compound; space group; system; theory; remark; cell volume per atom [Å3/atom]; measured
β-beryllium monoxide; -; -; PBEsol; -; 7.2; volume 6.97 Å³/atom (diffraction)
tetragonal indium bismuth vanadium oxide InBiV2O8; I-4, No. 82; -; PBEsol; -; 11.7; -
triclinic lithium lead plutonium bromide Li2PbPuBr8; P-1, No. 2; -; r2SCAN+rVV10; -; 31.1; -
triclinic gallium sulfide GaS2; P1, No. 1; -; LDA; -; 20.4; -
TaNb3P4; Cm; -; MACE-MPA-0 (machine-learned potential); -; 15.5; -
cubic intermetallic ZrTaMo2; Fm-3m, No. 225; -; SCAN; -; 17.3; -
hexagonal intermetallic AgZrPd2; P63/mmc, No. 194; -; PET-OMAD-S (machine-learned potential); -; 17.5; -
KMgAuSe2; P2/c; -; r2SCAN+D3(BJ)+SOC; -; 26.7; -
Y6As2SbBi3; C2/m; at 3 GPa; PET-MAD-S 1.6 (machine-learned potential); -; 27.5; -
tetragonal yttrium silver telluride YAgTe2; P-421m, No. 113; -; r2SCAN+rVV10; -; 29.3; -
trigonal potassium thallium manganese chloride KTl3Mn2Cl9; P-3m1, No. 164; -; r2SCAN+U+rVV10; -; 28.2; -
tetragonal gold zinc germanide Au5Zn4Ge; P4/mmm, No. 123; at a pressure of 8 GPa; HSE06; -; 15.4; -
cubic rhenium cobalt silicide ReCo2Si; Fm-3m, No. 225; -; r²SCAN; doubtful; 12.1; -
Zn2TiGeO6; R3; -; HISS; -; 9.6; -
tetragonal intermetallic TaFe2Pt; I-4m2, No. 119; -; r²SCAN; -; 14.1; -
La2Cr2O3Se2; I4/mmm; -; HSE06; not the ground state; 17.8; -